Computed values

r2SCAN run on FeCo6Al5 (space group Cmmm), (010) surface (remark: on (010), N next to Al and Co, H to Co) finished: r2SCAN activation energy for dissociation of adsorbed NH3 = 1.06 eV, dissociative adsorption barrier of gas-phase NH3 (r2SCAN) = 0.44 eV, DFT-r2SCAN energy of side-by-side NH3 dissociation products = -0.90 eV, E_TS(NH3 dissociation, r²SCAN) = 0.436 eV
r2SCAN+rVV10 run on Tl(0001) coating on BaWO4(101) (remark: this method failed a lab check: a work of adhesion's change between two substrates) finished: W_sep = 0.39 J m⁻², work of adhesion (capped at twice the metal surface energy) = 0.39 J m⁻², contact angle = 99 deg
PBEsol run on LaFeO3 (space group Imma) finished: average volume per atom = 11.2 Å3/atom [experimental value: LaFeO3 (Pnma): volume = 12.14 Å³/atom (275 K, diffraction)]
N12 run on Cd3HgS2Te2 (space group P3m1), +2% uniaxial strain along [0001] finished: softest optical mode frequency at q = 0 (negative if unstable) = 20.68 cm⁻¹
r2SCAN run on RbPuSbO6 (space group Imma) finished: m_h* (∥ b) = 2.9 m_0, hole effective mass along c = 15 m_0, hole effective mass along the a axis = 29 m_0
r2SCAN+rVV10 run on Ag8SnTe6 (space group Pmn21) finished: ΔE_f = -0.07 eV atom⁻¹
HSE06 run on sinoite (Si2ON2), C-for-O substitution (C_O) finished: zero-phonon line for hole capture in charge state -1 = 3.43 eV, reorganization energy for hole capture by the q = -1 defect = 1.09 eV, average phonon energy for hole capture in charge state -1 = 83 meV, lower limit of the Huang-Rhys parameter for hole capture at q = -1 = 13.1, classical hole capture barrier from the configuration coordinate diagram (initial charge -1) = 1.26 eV, PL band maximum ħω_max for radiative capture of a VBM hole in charge state -1 = 2.34 eV
r2SCAN+rVV10 run on NbRbOBr4 (space group C2, no. 5), at a temperature of 300 K finished: median group velocity of heat-carrying phonons along the direction of lowest thermal conductivity = 1.0 km/s, median τ of heat-carrying phonons along the direction of lowest κ = 8.3 ps
r2SCAN run on CoYC (space group Cmcm, no. 63) finished: average volume per atom = 15.7 Å3/atom
Boltzmann equation in r2SCAN+rVV10 run on Ga4AuAg3Te8 (space group P222_1, no. 17) finished: anisotropy factor κ_lat(max)/κ_lat(min) at T = 300 K from the BTE with the r2SCAN meta-GGA = 1.05, smallest principal value of the lattice thermal conductivity tensor at 300 K from the Boltzmann transport equation with r²SCAN = 0.54 W/(m·K), mean fractional phonon linewidth at T = 300 K from r²SCAN Boltzmann transport calculations = 5.33 %, average κ_lat (r2SCAN+vdW, 300 K) = 0.56 W/(m·K)
r2SCAN run on Y2PdAs2 (space group P63mc), (11-20) surface, 6.4 Å film (remark: doubtful: it includes the strain energy of another functional's geometry) finished: surface energy σ = 1.39 J m⁻²
r2SCAN+rVV10 run on VTa2S6 (space group C2/m, no. 12) finished: calculated energy band gap of an isolated layer = 0.00 eV
r2SCAN run on Fe2TeSe3 (space group Pm, no. 6) finished: K/μ = 1.64, compressional wave velocity = 4.05 km/s, sound velocity v_T (shear mode) = 2.35 km/s, average sound velocity = 2.60 km/s, Θ_D = 281 K, amorphous limit of the lattice thermal conductivity = 0.64 W/(m·K)
r2SCAN+U run on Pd4Cu3LaO12 (space group Im-3, no. 204) finished: partial DOS of La 5d states at E_F per eV and La atom = 0.007, partial DOS of La 4f states at E_F per eV and La atom = 0.004, partial DOS of Cu 3d states at E_F per eV and Cu atom = 0.045, partial DOS of Pd 4d states at E_F per eV and Pd atom = 0.56, partial DOS of O 2p states at E_F per eV and O atom = 0.15
r2SCAN run on PdBi2 (space group Fm-3m) finished: net magnetic moment μ = 0.00 μB per atom
r2SCAN run on AuCd-type IrMo finished: reflectance R at λ = 589 nm = 55.84 %, refractive index at 193 nm = 1.152
r2SCAN run on FeAs4 (space group C2/m, no. 12) finished: ΔE_f = -0.08 eV atom⁻¹
r2SCAN run on GaRhNiZr (space group I-4m2, no. 119) finished: principal component of the electric field gradient at the zirconium site = 0.97 ×10²¹ V/m², asymmetry parameter of the electric field gradient at Zr = 0.00, magnitude of the Zr quadrupole coupling constant = 4.12 MHz, position of the highest-frequency peak in the zirconium NQR spectrum = 1.24 MHz, principal component of the electric field gradient at the nickel site = -5.04 ×10²¹ V/m², asymmetry parameter of the electric field gradient at Ni = 0.00
r2SCAN + spin-orbit coupling run on V3CsO8 (space group P2_1/m, no. 11) finished: energy separation of the spin-split valence bands = 0.00 meV, valence-band spin-splitting strength α_v = 0.00 eV Å, CB spin splitting = 0.00 meV, linear spin-splitting coefficient of the conduction band = 0.00 eV Å
r2SCAN+U run on NiK2F6 (space group Fm-3m, no. 225) finished: electron effective mass = 3.50 m_0
r2SCAN run on Sr2Pd12P7 (space group P-3), Pd 3d core level, reference: palladium, in space group 225 finished: binding energy E_B (E_F = 0) = 336.56 eV, core-level binding energy shift = 1.48 eV, initial-state term of the binding energy shift ΔE_B = 0.98 eV, BE shift due to core-hole screening = 0.50 eV
r2SCAN run on Pt2RuSc4 (space group R-3m, no. 166) finished: density of states at the Fermi level = 0.50 per eV per atom
HSE06 run on Sc4Ba3O9 (space group R-3, no. 148) finished: calculated VBM–CBM gap = 5.09 eV
BLYP run on (10-11) Cu2Ir3 surface (space group R-3m, no. 166), 4.6-Å-thick slab (remark: doubtful: the cells may differ in a second way, such as a distortion that only some of them made, so their differences needn't come from the stated change) finished: average DOS within approximately ±0.2 eV of the Fermi level = 1.377 states/eV per atom